Measurements on Y (β, bcc, Im-3m, 2 atoms per cell, high-temperature phase) yield a unit-cell volume of 69.43 Å³. Measurements on NaDyS2 (α-NaFeO2 type, R-3m, hexagonal axes, 12 atoms per cell, X-ray diffraction) yield a unit-cell volume of 273 Å³. Measurements on ZnSnAs2 (I-42d, 16 atoms per cell) yield a unit-cell volume of 400.4 Å³. By experiment, one obtains for Pt2FeCu (tulameenite, P4/mmm, Z = 1) a unit-cell volume of 54.58 Å³. Measurements on PuFe2 (Cu2Mg type, Fd-3m, Z = 8) yield a unit-cell volume of 371.9 Å³. By experiment, one obtains for Pb3Zn3TeO6(PO4)2 (trigonal, P321, 23 atoms per cell, X-ray diffraction) a unit-cell volume of 316.1 Å³. Measurements on In2O3 (Ia-3, Z = 16, powder, X-ray diffraction) yield a unit-cell volume of 1027 Å³. By experiment, one obtains for Cs3Bi (Fm-3m, 16 atoms per cell, powder, X-ray diffraction) a unit-cell volume of 807 Å³. By experiment, one obtains for SmBr3 (Cmcm, 16 atoms per cell) a unit-cell volume of 462.8 Å³. Measurements on CuI (zincblende, F-43m, 8 atoms per cell, 298 K) yield a unit-cell volume of 221.4 Å³. Measurements on CsH (Fm-3m, 8 atoms per cell, diffraction) yield a unit-cell volume of 259.2 Å³. Measurements on PbSO3 (P21/m, Z = 2, diffraction) yield a unit-cell volume of 147.7 Å³. Measurements on ErBa2Cu3O6 (tetragonal, P4/mmm, 12 atoms per cell, oxygen-deficient) yield a unit-cell volume of 175.2 Å³. Measurements on GeO2 (tetragonal, P42/mnm, 6 atoms per cell, X-ray diffraction) yield a unit-cell volume of 55.05 Å³. By experiment, one obtains for C7H8ClNO3S (Cc, 84 atoms per cell, 173 K, diffraction) a unit-cell volume of 874.7 Å³. Measurements on HgGa2Se4 (I-4, 14 atoms per cell, powder XRD) yield a unit-cell volume of 352.7 Å³.